Computed values

Calculations on CaPdIrO<sub>6</sub> (space group No. 163) with r²SCAN and HSE06 yield a wavenumber of the most intense infrared band of 508 cm^-1, a highest infrared intensity among the vibrational modes of 5362 km/mol, a summed IR intensity ΣI_IR of 8840 km/mol and a highest LO frequency of the IR-active modes of 685 cm^-1.
With r2SCAN meta-GGA, we obtain for Ga<sub>2</sub>GeS (space group No. 122) (at a pressure of 4 GPa) a minimum optical phonon frequency ω<sub>min</sub> at the Γ point (imaginary modes negative) of 74.85 cm^-1.
With r²SCAN+rVV10, we obtain for BiPt<sub>2</sub>Se<sub>3</sub> (space group No. 164) a reflectance at a wavelength of 450 nm of 49 %, a reflectance at a wavelength of 550 nm of 54 %, a reflectance at a wavelength of 633 nm of 52 % and a reflectance at a wavelength of 650 nm of 52 %.
Calculations on TaRuSi (space group No. 46) with r2SCAN meta-GGA yield a mean Bader atomic volume of tantalum of 13.4 Å³, a mean Bader atomic volume of ruthenium of 16.6 Å³ and a mean Bader atomic volume of silicon of 13.5 Å³.
With r2SCAN meta-GGA, we obtain for distrontium titanate (space group No. 14) (temp. 300 K) a lattice thermal conductivity along the a axis of 1.7 W/m-K, a lattice thermal conductivity along the b axis of 2.3 W/m-K and a LTC along the c-axis of 1.8 W/m-K. Experimentally, Sr2TiO4 (I4/mmm) has a thermal conductivity of 2.9 W/(m K) (film, 200 nm, along c, 295 K, time-domain thermoreflectance).
Calculations on p-type transport in silicon(IV) sulfide (space group No. 14) with HSE06 with spin–orbit coupling yield a Seebeck coefficient S at T = 600 K and doping concentration 1e+18 cm⁻³ of 773 μV K⁻¹, a Seebeck coefficient S at T = 600 K and doping concentration 1e+19 cm⁻³ of 575 μV K⁻¹, a Seebeck coefficient S at T = 600 K and doping concentration 1e+20 cm⁻³ of 377 μV K⁻¹ and a Seebeck coefficient S at T = 600 K and doping concentration 1e+21 cm⁻³ of 183 μV K⁻¹.
With r2SCAN meta-GGA, we obtain for MgAgGa<sub>14</sub> (space group No. 123) a formation energy of 0.09 eV per atom.
With DFT-LDA, we obtain for In4SiGe3O14 (space group R-3m) (remark: doubtful: it includes the strain energy of another functional's geometry) a formation energy of -2.12 eV per atom.